Computed values

Compound & Symmetry & Case & Method & Remark & Result & lab value \\
\hline
AlN (0001) contacted by HfSi$_2$ & - & - & r2SCAN with HSE06 band edges & this method failed its lab check & electron injection barrier 2.89 eV; hole injection barrier 2.72 eV & - \\
MoTl$_2$O$_4$ & C2 & - & DFT (r2SCAN) & - & ε$_∞$ 4.26; ε$_0$ − ε$_∞$ 15.7; optical index n 2.06; birefringence Δn 0.063; sub-bandgap reflectance 0.120; electronic polarisability 17.0 Å³ per formula unit & - \\
diamond cubic Si & Fd-3m & In on Si's site next to S on Si's site & hybrid DFT (HSE06) & - & binding energy (isolated defects minus complex) for (In$_{\mathrm{Si}}$-S$_{\mathrm{Si}}$)[+] from In$_{\mathrm{Si}}$[-] + S$_{\mathrm{Si}}$[2+] 1.76 eV; binding energy (isolated defects minus complex) for (In$_{\mathrm{Si}}$-S$_{\mathrm{Si}}$)[0] from In$_{\mathrm{Si}}$[-] + S$_{\mathrm{Si}}$[+] 1.35 eV & - \\
NiBaC$_2$ & Amm2 & - & r2SCAN+SOC & The undoped crystal's own electrons and holes change the coefficient by 10 μV/K or more up to 10¹⁸ per cm³ at 300 K, up to 10²⁰ at 600 K and up to 10²⁰ at 900 K, and the second set's often at heavier doping and lower temperature too. Those values, of which some even have their sign reversed, hang on the gap, and on giving electrons and holes the same relaxation time. r2SCAN usually makes a gap too narrow. HSE06 gives these bands a gap of 0.77 eV & undoped Seebeck coefficient at room temperature in the density-of-states scattering model 290 μV/K; undoped Seebeck coefficient at 600 K in the density-of-states scattering model 83 μV/K; undoped Seebeck coefficient at 900 K in the density-of-states scattering model 1 μV/K & - \\
YHfNi4Ga2 & P-6m2 & - & DFT-PBEsol & - & minimum optical phonon frequency ω$_{min}$ at the Γ point (imaginary modes negative) 94.72 1/cm; ρ$_{ph}$(300 K) in the ab plane 17.54 micro-ohm cm; 300 K lattice-scattering resistivity along c 44.99 micro-ohm cm; electron-phonon interaction constant lambda 0.375; electron mean free path at room temperature 5.457 nm & - \\
Ag$_5$Na$_3$Br$_8$ & R$\bar{3}$m & - & r2SCAN+rVV10 shifted to the HSE06 gap & - & long-wavelength refractive index 2.00; ε$_∞$ 4.02; n(589 nm) 2.06; static electronic birefringence 0.008; birefringence (λ = 589 nm) 0.009; direct optical absorption onset E$_{onset}$ at 1 μm⁻¹ 4.23 eV & - \\
K2SiTe3O12 & R-3m & - & r2SCAN shifted to the HSE06 gap & - & direct optical absorption onset E$_{onset}$ at 1 μm⁻¹ 3.88 eV; calculated E$_{onset}$ − E$_g$ 1.01 eV; direct optical absorption onset E$_{onset}$ at 10 μm⁻¹ 4.70 eV; linear absorption coefficient (direct transitions, 589 nm) 0.00 per μm; maximum theoretical PV efficiency for a 0.5-micrometer-thick absorber (direct absorption only) 0.2 % & - \\
Sc2V3O8 & P-1 & - & GW (G₀W₀@r2SCAN) & - & calculated band-gap energy 1.44 eV & - \\
cotunnite-type CaH$_2$ & Pnma & - & DFT (r2SCAN) & - & calculated minimum direct band gap 4.22 eV & - \\
GaNi$_6$Mg & P4/mmm & - & AM05 & - & density of electronic states g(E) within roughly 0.2 eV on either side of the Fermi level 1.027 states/eV per atom; spin polarisation near the Fermi level -47.68 %; highest spin magnetic moment among all atomic sites 0.371 μ_B & - \\
PbS$_2$ & P6$_3$mc & - & DFT (LDA) & - & density of electronic states g(E) within roughly 0.2 eV on either side of the Fermi level 0.143 states/eV per atom & - \\
Rh$_5$NiY$_6$ & Cmmm & - & DFT (r2SCAN) & - & width of the photon-energy range with hyperbolic dispersion 0.00 eV; avg. Im ε$_{inter}$ for λ from 800 to 2500 nm 33 & - \\
Ga$_2$Mo$_2$C & P6$_3$/mmc & - & DFT (r2SCAN) & - & room-temperature resistivity 27.0 micro-ohm cm & resistivity = 52.5 μΩ cm (polycrystal, 295 K) \\
Al$_4$Cu$_4$TeS$_7$ & Amm2 & non-spin-polarized & DFT (r2SCAN) & - & cell volume per atom 19.3 Å3/atom & - \\
YZrTe4 & P2/m & - & r2SCAN+rVV10 & - & ε$_2$^inter(3 eV) 5.2; ε$_2$^inter(5 eV) 7.6 & - \\
BaS$_2$ & C2/c & - & r2SCAN+rVV10 shifted to the HSE06 gap & - & refractive index along c* at a wavelength of 589 nm 2.10; b-axis refractive index at 589 nm 2.20; RI at 589 nm (along a) 2.51 & - \\
Cu$_2$Ba$_2$O$_5$ & Pna2$_1$ & - & perturbation theory (r2SCAN+U) & - & ε$_∞$ (AMSET input) 5.1 & - \\
Rb$_2$Al$_2$O$_9$As$_2$ & P$\bar{1}$ & - & hybrid DFT (HSE06) & - & calculated minimum direct band gap 5.86 eV; calculated band gap with SOC 5.82 eV & - \\
SnSi3 & Cm & +3% biaxial strain in the (001) plane, other dimensions held & GFN1-xTB (tight binding) & - & minimum optical phonon frequency ω$_{min}$ at the Γ point (imaginary modes negative) 50.31 1/cm & - \\
SnZn$_2$Sc$_3$ & Cmmm & - & DFT (r2SCAN) & - & electron occupation of the 3d subshell per scandium atom 2.1; barycentre of the filled part of the Sc 3d band referenced to the Fermi energy -1.71 eV; electron occupation of the 3d subshell per zinc atom 9.9; barycentre of the filled part of the Zn 3d band referenced to the Fermi energy -7.37 eV; electron occupation of the 5s subshell per tin atom 1.4; barycentre of the filled part of the Sn 5s band referenced to the Fermi energy -8.10 eV & - \\
purple plague (Al$_2$Au) & Fm$\bar{3}$m & (110) facet, terminated by half a layer of Al2Au, with Al2Au beneath & DFT (r2SCAN) & - & outward relaxation of surface Au atoms relative to the slab center -0.20 Å; outward relaxation of surface Al atoms relative to the slab center -0.24 Å & - \\
C$_2$HAgN$_4$O$_2$ & P2$_1$/c & - & hybrid DFT (HSE06) & - & calculated band-gap energy 2.80 eV & - \\
Cu$_3$Na$_4$KF$_{12}$ & Im$\bar{3}$ & - & hybrid DFT (HSE06) & - & magnitude of the largest Cu magnetic moment within atomic spheres 0.61 μ_B & - \\
Gd2SnI2 & P-3m1 & - & r2SCAN+rVV10 & - & bulk modulus B 24 GPa & - \\
YSr$_3$O$_4$ (111) & I4/mmm & - & DFT (r2SCAN) & - & workfunction 2.64 eV & - \\
Sr$_{10}$Si$_{10}$O & Immm & - & DFT (r2SCAN) & - & ρ (I ∥ a) at room temperature 200 micro-ohm cm; 300 K resistivity in the b direction 600 micro-ohm cm; c-axis resistivity at room temperature 990 micro-ohm cm & - \\
BaMgPd2In2 & P-3m1 & - & DFT-PBEsol & without LO-TO splitting & ω$_{max}$(Γ) 214 1/cm & - \\
Cu$_4$ScY$_2$Ge$_2$Si$_2$ & Immm & - & DFT (r2SCAN) & - & worst-axis resistivity scaling figure of merit ρ$_0$ × λ 58.0 ×10⁻¹⁶ Ω m² & - \\
InPdPu & P6$_3$/mmc & - & DFT (r2SCAN) & - & net magnetic moment μ 0.00 μB/atom & - \\
NaPtF6 & P312 & - & DFT (r2SCAN) & - & E$_{hull}$ 0.0 meV per atom; crystal binding energy relative to isolated atoms 3.37 eV per atom; volumetric mass density 4.81 g cm⁻³; formation enthalpy with spin-orbit coupling -1.911 eV per atom & - \\
MoO(PO4) & P4/n & - & r2SCAN+U+rVV10 & - & calculated minimum direct band gap 2.24 eV & - \\
AuS & C2/m & - & r2SCAN+SOC & The undoped crystal's own electrons and holes change the coefficient by 10 μV/K or more up to 10¹⁸ per cm³ at 600 K and up to 10¹⁹ at 900 K, and the second set's often at heavier doping and lower temperature too. Those values, of which some even have their sign reversed, hang on the gap, and on giving electrons and holes the same relaxation time. r2SCAN usually makes a gap too narrow. HSE06 gives these bands a gap of 1.00 eV & 300 K thermoelectric power (TEP) without doping -411 μV/K; 600 K thermoelectric power (TEP) without doping -225 μV/K; 900 K thermoelectric power (TEP) without doping -158 μV/K & - \\